Calculated properties

- ordered In$_{0.6}$Ga$_{0.4}$P in P4/mmm: SCAN+rVV10 (remark: doubtful) N(E) within ~0.2 eV of E$_{F}$ 0.317 states/eV per atom
- wurtzstannite Cu$_{2}$CdGeS$_{4}$: DFT (r2SCAN) unit cell dimension a 7.695 Å, unit-cell edge length c 6.291 Å [measured: a = 7.702, b = 6.549, c = 6.293 Å (orthorhombic wurtzite-like, diffraction, on the paper's own axes)]
- amorphous Si71B24P5 oxide: r2SCAN+rVV10 (remark: a learned potential made the glass; the cells have voids) electronic dielectric constant 2.12, total static dielectric constant 3.70
- Rh$_{3}$IrAl$_{4}$ in Pmmm: DFT (r2SCAN) reflectivity (450 nm) 41 %, reflectivity (550 nm) 43 %, reflectivity (633 nm) 46 %, reflectivity (650 nm) 47 %
- Rb2NaTiF6 in Immm: hybrid DFT (HSE06) maximum absolute site-projected moment within Ti spheres 0.72 Bohr magnetons
- ZrCuGeP in P4/nmm: PET-OMAD-S (machine-learned potential) formation energy per atom -0.79 eV atom⁻¹
- CaLaCrTiO$_{6}$ in Pc: r2SCAN+U one-dimensional rms displacement of Ca atoms at 298 K 0.084 Å, one-dimensional rms displacement of La atoms at 298 K 0.071 Å, one-dimensional rms displacement of Cr atoms at 298 K 0.053 Å, one-dimensional rms displacement of Ti atoms at 298 K 0.059 Å, one-dimensional rms displacement of O atoms at 298 K 0.078 Å
- BaPtIn in C2/m: DFT (r2SCAN) colour parameter L* 76, CIE a* -1, CIELAB b* 6, chroma C* 6
- In$_{4}$GeS$_{3}$ in I4/mmm: r2SCAN + spin-orbit coupling (remark: The undoped crystal's own electrons and holes change the coefficient by 10 μV/K or more up to 10²¹ per cm³ at 300 K, up to 10²¹ at 600 K and up to 10²¹ at 900 K, and the second set's often at heavier doping and lower temperature too. Those values, of which some even have their sign reversed, hang on the overlap, and on giving electrons and holes the same relaxation time. r2SCAN can close a real gap. HSE06 gives these bands no gap) Seebeck coefficient α at 300 K without doping -3 uV/K, Seebeck coefficient α at 600 K without doping -5 uV/K, Seebeck coefficient α at 900 K without doping -8 uV/K
- NaHg2AcF8 in P2/m: hybrid DFT (HSE06) computed smallest direct band-gap energy E$_{g}$,dir 4.37 eV, computed E$_{gap}$ with SO coupling 4.06 eV, computed direct gap E$_{g}$,dir with spin-orbit coupling included 4.24 eV
- YMg$_{8}$Ni$_{4}$ in I4/mmm: DFT (r2SCAN) unscreened free-carrier plasma energy ħω_p 3.83 eV, minimum Drude plasma frequency over polarization directions 3.31 eV, lowest plasmon energy 12.21 eV, plasmonic FOM (−Re ε/Im ε) at 633 nm 0.23, solar absorptivity of the opaque material 33 %, visible light transmittance of a 10 nm film 24 %
- rock salt ZrN in Fm$\bar{3}$m, +3% uniaxial strain along [111]: DFT-PBEsol basal-plane resistivity due to electron-phonon scattering at 300 K 12.13 μΩ cm, ρ$_{ph}$(300 K) along c 12.63 μΩ cm, λ 0.701, electronic mean free path at T = 300 K 5.878 nm [measured: unstrained ZrN (Fm-3m): electron–phonon coupling constant 0.6266 (by McMillan's formula); unstrained ZrN (NaCl type, Fm-3m): resistivity 13.6 μΩ cm (298 K); unstrained ZrN (fcc, Fm-3m): resistivity 21 μΩ cm]
- Mg$_{2}$Mn$_{2}$S$_{3}$Te in Pm: DFT (r2SCAN) volume per atom 21.7 Å^3/atom
- AgTe$_{2}$O$_{6}$ in P$\bar{3}$1m: DFT (r2SCAN) per-atom electron population of the occupied O(2p) states 4.8, oxygen 2p band centre (filled states only, Fermi level at zero) -5.38 eV
- PdPt$_{3}$S$_{8}$ in R$\bar{3}$m: r2SCAN+rVV10 computed volume deformation potential of the minimum direct band gap 3.88 eV, B 33.0 GPa
- LaCu$_{4}$AsP$_{2}$ in P4/nmm: DFT (r2SCAN) imaginary part of the interband dielectric function at 0.5 eV 8.5, imaginary part of the interband dielectric function at 0.75 eV 3.0, imaginary part of the interband dielectric function at 1 eV 6.4, imaginary part of the interband dielectric function at 1.25 eV 9.8, imaginary part of the interband dielectric function at 1.5 eV 21, imaginary part of the interband dielectric function at 2 eV 20
- AlB$_{2}$N$_{3}$ in P3m1, at 2.5 GPa: PET-OMat-S (machine-learned potential) mean κ$_{lat}$ (T = 300 K) 105.1 W/m·K, lattice thermal conductivity perpendicular to the c axis at 300 K 118.4 W/m·K, c-axis phonon thermal conductivity κ$_{ph}$ at T = 300 K 78.59 W/m·K, directionally averaged lattice thermal conductivity at 300 K without isotope scattering 112.1 W/m·K
- C12H8Cl2CuN4 in P21/c: r2SCAN+rVV10 ΔE$_{hull}$ 309 meV per atom, cohesive energy 5.09 eV atom⁻¹, ρ$_{calc}$ 1.85 g/cc
- wurtz-stannite AgCd$_{2}$GaSe$_{4}$, neutral missing Se atom (site 2 of 3), 32-atom cell: DFT (r2SCAN) average nearest-neighbor outward relaxation at the defect site -0.576 Å, largest atomic shift in the host crystal 1.413 Å
- Mg3CdZn2Se6 in P3m1: DFT-PBEsol formation energy per atom -0.91 eV atom⁻¹
- C20H16Br2 in P-1: r2SCAN+rVV10 elastic shear modulus 4.8 GPa, Young modulus 12.6 GPa, Poisson's coefficient ν 0.32, ρ$_{calc}$ 1.79 g/cc, B 11.3 GPa, A^U 4.6
- MnAgF5 in P-1: r2SCAN+U mean net atomic charge of Ag from Bader analysis 1.15 e, mean net atomic charge of Mn from Bader analysis 2.16 e, mean net atomic charge of F from Bader analysis -0.66 e
- Fe2Co2Cu5Au3 in Cm: PET-OMat-S (machine-learned potential) formation energy per atom 0.11 eV atom⁻¹
- matlockite-type CaHBr: r2SCAN+rVV10 ΔE$_{hull}$ 0.0 meV per atom, cohesive energy 3.56 eV atom⁻¹, ρ$_{calc}$ 3.47 g/cc [measured: density 3.38 g/cm³ (PbClF type, 298 K)]
- BaMg$_{5}$As$_{4}$ in P$\bar{3}$m1, H interstitial defect: DD-RSH-CAM (1+/1-) thermodynamic transition level above the valence band edge 0.70 eV, (1+/1-) thermodynamic transition level below the conduction band edge 0.78 eV
- Pt, (111)-oriented film, about 9 Å thick, with Ni for the outermost Pt: PBEsol+DMFT maximum dynamically screened moment of a d shell in the paramagnetic state 0.846 Bohr magnetons, maximum instantaneous local moment of a d shell 1.051 Bohr magnetons
- MnPtHfO$_{6}$ in P4$_{2}$nm: r2SCAN+U shifted to the HSE06 gap computed onset energy in excess of the band gap E$_{g}$ 0.39 eV, photon energy hν at the 10 per micron onset of direct absorption 3.09 eV, direct optical absorption coefficient α at λ = 589 nm 0.00 per μm, η$_{max}$ of an ideal 0.5 μm thick solar cell (direct transitions only) 10.3 %
- BaNi$_{2}$(PO$_{4}$)$_{2}$ in R$\bar{3}$, neutral missing Ni atom, Ni-rich: r2SCAN+U change in net magnetisation 0.0 Bohr magnetons
- LiBiSnS$_{4}$ (110) surface in P4/nnc: r2SCAN+rVV10 E$_{vac}$ − E$_{VBM}$ 5.91 eV
- Ti$_{3}$Ta$_{3}$Sn$_{2}$ in R32: DFT (r2SCAN) net spin moment 0.25 μB per atom
- TaVO$_{5}$ in C2/c: r2SCAN+U+rVV10 formation energy per atom -2.72 eV atom⁻¹
- Si→Sb substitution at the MoSi$_{2}$(110)/Si(111) junction interface, 1.95×10¹⁴ per cm²: hybrid DFT (HSE06) (remark: an idealized interface; the same calculation in r2SCAN failed its lab check) n-type Schottky barrier height 0.19 eV, barrier height for hole injection from the contact 0.96 eV